Computed values

Calculations on Sc6Mg2N in Fm-3m, no. 225 with DFT-r2SCAN yield a V/N of 21 A^3/atom. With r²SCAN+U+rVV10, we obtain for Rb3NaCr2Br9 in P-3m1, no. 164 a V/N of 30 A^3/atom. With PET-OMat-S (machine-learned potential), we obtain for spinel MgTi2O4 (biaxial ε∥ = +2%, (110) plane) a V/N of 11 A^3/atom. With DFT (LDA), we obtain for CdAl2Te4 in P-42m, no. 111 a V/N of 31 A^3/atom. Calculations on IrAu2Zn8 in Immm, no. 71 with DFT-r2SCAN yield a V/N of 15 A^3/atom. Calculations on C2H7MnO8P in P21/c, no. 14 with r²SCAN+U+rVV10 yield a V/N of 9 A^3/atom. In the lab, it shows a volume of 8.90 Å³/atom (130 K, diffraction). Calculations on ordered Sn0.125Ge0.875 in I-42m, no. 121 with GFN1-xTB (tight binding) yield a V/N of 25 A^3/atom. Calculations on TiCoSi in P4/nmm (at 10 GPa) with DFT-HSE06 yield a V/N of 12 A^3/atom. With DFT-r2SCAN, we obtain for Pt2CuIn in P4/mmm, no. 123 a V/N of 15 A^3/atom. Calculations on CaRhAsO6 in P-31c, no. 163 with DFT-r2SCAN yield a V/N of 12 A^3/atom. With r²SCAN+rVV10, we obtain for B5N2P2As in I-4m2, no. 119 a V/N of 10 A^3/atom. With DFT-PBEsol, we obtain for Ce2AsCl2I in P4mm, no. 99 (under uniaxial strain of +3% in the [001] direction) a V/N of 25 A^3/atom. With DFT (LDA), we obtain for GaAl5P5Sb in P3m1, no. 156 a V/N of 21 A^3/atom. With r²SCAN+U+rVV10, we obtain for CsAgFeCl6 in C2 a V/N of 31 A^3/atom. With DFT-PBEsol, we obtain for Hf2Co7 in C2/m, no. 12 a V/N of 12 A^3/atom. With DFT-r2SCAN, we obtain for LaC8 in P6/mmm a V/N of 11 A^3/atom. With r²SCAN+rVV10, we obtain for HfS2 in Ibam, no. 72 a V/N of 28 A^3/atom. With DFT-PBEsol, we obtain for In3Sb2Te in P63/mmc a V/N of 28 A^3/atom. Calculations on Y2BO3N in P3m1 with DFT-r2SCAN yield a V/N of 14 A^3/atom. Calculations on NiSnO3 in R-3, no. 148 with DFT-r2SCAN yield a V/N of 11 A^3/atom. With r²SCAN+rVV10, we obtain for ErI2Br in C2/m, no. 12 a V/N of 40 A^3/atom. With DFT-r2SCAN, we obtain for Sc5IrPt2In2 in P4/mbm, no. 127 a V/N of 20 A^3/atom. With r²SCAN+U, we obtain for CrZrTaO6 in P42nm, no. 102 a V/N of 12 A^3/atom. With r²SCAN+rVV10, we obtain for Cu2HgBeO5 in P21/m, no. 11 a V/N of 11 A^3/atom. Calculations on MnPdAsO6 in C2/c with r²SCAN+U yield a V/N of 10 A^3/atom. With DFT-r2SCAN, we obtain for Ru3O8 in P21/c, no. 14 a V/N of 12 A^3/atom. Calculations on ordered Sr0.6Ca0.4 in R-3m, no. 166 with DFT-r2SCAN yield a V/N of 51 A^3/atom. With DFT-HSE06, we obtain for RuRhCo2Al4 in I4/mmm (-1.5% biaxial strain in the (001) plane) a V/N of 12 A^3/atom. Calculations on D024 HfPd3 in P63/mmc with DFT-r2SCAN yield a V/N of 16 A^3/atom. In experiments on HfPd3 (P63/mmc), the volume is 15.57 Å³/atom (diffraction). With SevenNet-l3i5 (machine-learned potential), we obtain for full-Heusler NbFe2Al in Fm-3m (+2% biaxial strain in the (110) plane) a V/N of 13 A^3/atom. Calculations on Rh6VO4(PO4)5 in Imm2, no. 44 with DFT-r2SCAN yield a V/N of 12 A^3/atom. With DFT-r2SCAN, we obtain for Ac3MoN5 in I4/mcm a V/N of 17 A^3/atom.